First-principles data

| compound | symmetry | case | measured | method | result |
|---|---|---|---|---|---|
| NaCuF4 | I4/mcm | - | - | DFT-r2SCAN | static dielectric constant 5.0 |
| NiGa2 | Fm-3m | - | - | DFT-PBE | volume 15.5 Å³/atom |
| perovskite KMgF3 | - | - | volume = 12.70 Å³/atom (diffraction) | DFT-PBE | volume 13.6 Å³/atom |
| ScTiZn2 | Fm-3m | - | - | DFT-PBE | volume 17.2 Å³/atom |
| Cs3KHBr5 | P-62m | - | - | r2SCAN+rVV10 | magnetic moment 0.00 μB/atom |
| Ag4NiPd3F12 | R3 | - | - | r2SCAN+U | formation energy -1.45 eV/atom |
| PdTeCl | Pnma | - | - | HSEsol | calculated least direct gap 0.97 eV; density 6.22 g/cm³; energy above competing phases 14 meV/atom |
| ordered Sn0.5Ge0.5 | P-3m1 | - | - | rev-vdW-DF2 | density of states within about 0.4 eV of the Fermi level 0.493 states/eV per atom |
| AlB2-type YB2 | P6/mmm | at 3 GPa | YB2 (P6/mmm) at ambient pressure: resistivity = 39 μΩ cm (300 K) | DFT-PBEsol | resistivity at 300 K 12.5 μΩ cm |
| B3 BeTe | - | - | bulk modulus = 66.8 GPa | DFT-PBEsol | bulk modulus 60 GPa |
| RbNaO | P4/nmm | - | - | PBEsol, fully quasi-harmonic | mean linear thermal expansion at 300 K in the full quasi-harmonic approximation by PBEsol 53.2 10⁻⁶/K |
| Sr5In4N2 | Immm | - | - | r2SCAN+rVV10 | density 5.29 g/cm³; energy above competing phases 21 meV/atom; cohesive energy 3.38 eV/atom; states at Fermi level 0.23 per eV per atom |
| rock-salt YAs | - | - | - | PET-OMAD-S (machine-learned potential) | shear modulus (Hill average) 49.63 GPa; Young's modulus (Hill average) 124.7 GPa; elastic constant C11 196.9 GPa; elastic constant C12 29.40 GPa; elastic constant C44 34.47 GPa; Poisson's ratio (Hill average) 0.256 |
| ZrRuN | P4/nmm | - | - | DFT-PBEsol | magnetic moment 0.14 μB/atom |
| Cu2ZrBr6 | P-3 | - | - | optB86b-vdW | exfoliation energy 18.6 meV/Å² |
| Ba3V2O5I2 | I4/mmm | - | - | r2SCAN+rVV10 | formation energy -2.64 eV/atom |